Calculated properties

HSE06 run on RbCdPuS3 [P2_1/m, monoclinic] finished: computed energy band gap = 2.07 eV
r2SCAN run on KPdZrF7 [Pnna, orthorhombic] finished: average volume per atom = 14.4 Å^3/atom
PBEsol run on Zr5Co4Cu [P4/mmm] finished: average volume per atom = 15.7 Å^3/atom
r2SCAN with HSE06 band edges run on Er3Si5 deposited on 4H-SiC(0001) (remark: this method failed its lab check; 4f levels left out) finished: ΦBn = 1.70 eV, ΦBp = 1.43 eV
r2SCAN+rVV10 run on HgTe [Pnma, orthorhombic] finished: average volume per atom = 32.4 Å^3/atom; vs measured: HgTe (F-43m): volume 34.01 Å³/atom (diffraction)
r2SCAN+rVV10 with HSE06 band edges run on I-42m Ag2BaGeS4(110) on R-3c Al2O3(0001) finished: valence band discontinuity ΔEv (positive if higher in Ag2BaGeS4) = 3.73 eV, conduction band discontinuity ΔEc (positive if higher in Ag2BaGeS4) = -2.84 eV
MACE-MPA-0 (machine-learned potential) run on BaGe2 [I4/mmm] finished: B0 = 47 GPa
r2SCAN run on Fe3Ir5 [Cmmm, orthorhombic] finished: elastic shear modulus = 140 GPa, modulus of elasticity = 360 GPa